* RbC2N2I3 [Pmmn]: r2SCAN+rVV10 energy above the hull (EAH) 452 meV per atom, atomization energy per atom 3.79 eV per atom, density ρ 3.72 g/cm^3, ΔE_f with SOC -0.005 eV per atom
* C9H15NOS [P-1]: r2SCAN+rVV10 shifted to the HSE06 gap index of refraction at 589 nm along a principal axis tilted 30° from b 1.62, refractive index n for 589 nm light polarised at 22° to the c axis 1.79, refractive index for 589 nm light polarised at an angle of 15° to the a-axis 1.81
* La3MgIr [P-1]: r2SCAN ω_p 2.40 eV, Fermi-surface rms average of v_F 2.85 ×10⁵ m/s, ρλ 26.2 ×10⁻¹⁶ Ω m², minimum plasma energy ħω_p 2.05 eV, largest principal plasma frequency 2.67 eV, ρλ product along the best axis 21.9 ×10⁻¹⁶ Ω m²
* barium hexafluorogermanate (BaGeF6) [R-3m], Al(Ge): HSE06 (remark: further charges may be stable) E(-/0) - E_VBM 1.46 eV, E_CBM - E(-/0) 7.10 eV
* K2InTiI6 [P1]: r2SCAN+U+rVV10 net magnetic moment μ 0.00 μ_B/atom
* TlHCl2 [R-3m]: LDA heat of formation -0.84 eV per atom
* CdZn3Se4 [R3m], (11-20) plane strained biaxially by +1.2%: r2SCAN+D3(BJ) calculated VBM–CBM gap 1.28 eV; vs measured: CdZn3Se4 (alloy, F-43m): band gap = 2.46 eV (film, 15 K, photoluminescence)
* TaW [Fd-3m], (111) slab, Ta-terminated, with W beneath: r2SCAN Δz of surface Ta (positive away from the slab center) -0.20 Å